Computed values

Calculations on Cu2CdTiSTe3 in Cm with PBEsol yield a computed bandgap of 0.16 eV.
Calculations on a v_Ag (q = 0) center (next to 6 Ag, 2 Au and 4 Pt) in PtAuAg2 in Pmm2 (relative to the pure elements, supercell of 32 atoms) with LDA (remark: doubtful: it includes the strain energy of another functional's geometry) yield an E_form of 1.84 eV.
With r²SCAN with HSE06 band edges, we obtain for a H_i center in HfTi3O8 in P-1 a number of unpaired spins in charge state +1 of 0.00, a number of unpaired spins in charge state 0 of 1 and a number of unpaired spins in charge state -1 of 0.00.
Calculations on α-UO2(OH)2 (300 K) with r²SCAN+rVV10 yield a κ_L ∥ a (within one 100 nm grain) of 6.5 W m-1 K-1, an intragrain lattice thermal conductivity along b for a grain size of 100 nm of 3.5 W m-1 K-1 and a lattice thermal conductivity κ_L of an individual 100 nm crystallite along the c axis of 5.2 W m-1 K-1.
Calculations on a C_N center in Ba2BN2F in Pnma (crystallographic site 4c, frac. coords. [0.31, 0.25, 0.74]) with r²SCAN with HSE06 band edges yield a 300 K emission peak width (FWHM) for capture of a CBM electron by the 0 charge state of 0.52 eV.
With r²SCAN, we obtain for the (1 1 1) facet of TbFeSi2 in P2_1/m a WF of 4.10 eV.
Calculations on CaAg3Cl6 in P-1 with r²SCAN+rVV10 shifted to the HSE06 gap yield a computed offset of the absorption onset above the band gap of 0.09 eV, a threshold energy for direct absorption of 10 per micrometer of 0.82 eV, a direct absorption coefficient at 589 nm of 9.6 per μm and an ideal solar cell efficiency for a 0.5 μm thick absorber with direct absorption only of 21.4 %.
Calculations on VMnAlC in P-3m1 with r²SCAN yield a computed bandgap of 0.00 eV.
Calculations on KMgBO3 in P2_13 (600 K) with r²SCAN yield a frequency at which the normalised accumulated lattice thermal conductivity for 100 nm crystallites reaches 50% of 67 cm-1 and a frequency at which the normalised accumulated lattice thermal conductivity for 100 nm crystallites reaches 90% of 186 cm-1.
Calculations on AgTiO3 in P-1 with r²SCAN yield a stiffness matrix element C45 of 3.2 GPa, a stiffness matrix element C46 of -0.9 GPa and a stiffness matrix element C56 of 7.1 GPa.
Calculations on amorphous Si:H (35 at.% H, ρ = 1.802 g/cm³) with r²SCAN (remark: a learned potential made the glass) yield an ε_s of 9.798.
Calculations on Pmn21 Ag3PS4(100) on Cmcm SnSe(010) with r²SCAN+rVV10 with HSE06 band edges yield a barrier height for holes going from the film to the substrate of -0.93 eV and a barrier height for electrons going from the substrate to the film of 0.87 eV.
Calculations on K2AgSbO4 in I-4 (ε_biax = +2% in the (001) plane) with PBEsol yield a min. optical phonon freq. at Γ (imag. as negative) of -36.11 cm-1.
Calculations on Li4SeS in P4/mmm with r²SCAN shifted to the HSE06 gap yield a refractive index at 589 nm (E ⊥ c) of 2.04 and a refractive index at 589 nm for light polarized along c of 2.05.
With PBEsol, we obtain for HgZn4STe4 in F222 a median optical transition energy of 3.933 eV.
Calculations on La6SnS5 in C2/m with r²SCAN+rVV10 yield an unscreened Drude plasma energy of 3.39 eV, a minimum unscreened plasma energy over polarizations of 3.20 eV, a first (lowest) plasmon energy of 11.70 eV, a −Re(ε)/Im(ε) at a wavelength of 633 nm of 0.01, an α_s (opaque sample) of 55 % and a T_vis of a 10 nm film of 59 %.
Calculations on Co4NiCu in P3m1 with PET-OMat-S (machine-learned potential) yield a B_0 of 167 GPa.
Measurements on Rb2ThF6 (P-62m) find a volume of 17.29 Å³/atom (diffraction). With r²SCAN, we obtain for Rb2ThF6 in P-62m an average volume per atom of 17.3 A^3/atom.
Calculations on a BaAgSb(10-10)/CdZnTe2(100) [zincblende (110)] stack with r²SCAN+rVV10 yield an interfacial work of separation of 0.43 J m⁻², a shortest nearest-neighbor distance across the interface of 2.68 Å and an interfacial dipole of -0.64 eV.
With r²SCAN, we obtain for TbAuAl in Pnma an unscreened Drude plasma energy of 3.52 eV, a minimum unscreened plasma energy over polarizations of 2.75 eV, a first (lowest) plasmon energy of 13.62 eV, a −Re(ε)/Im(ε) at a wavelength of 633 nm of 0.26, an α_s (opaque sample) of 42 % and a T_vis of a 10 nm film of 32 %.
With MACE-MPA-0 (machine-learned potential), we obtain for MgFeIrSn in F-43m (remark: doubtful: the cell is unstable against strain in DFT) a B_0 of 129 GPa.
With r²SCAN, we obtain for the (100) surface of NiPt3 in P4/mmm (ending in half a plane of NiPt over 2 Pt) a Δz of surface Ni (positive away from the slab center) of -0.31 Å and a Δz of surface Pt (positive away from the slab center) of -0.48 Å.
With PBEsol, we obtain for Ca3PN3 in P4/mmm (on the lattice of Ca3BN3) a min. optical phonon freq. at Γ (imag. as negative) of -479.6 cm-1.
With HSE06, we obtain for Ca2PbSb2 in Immm a min. optical phonon freq. at Γ (imag. as negative) of 59.22 cm-1.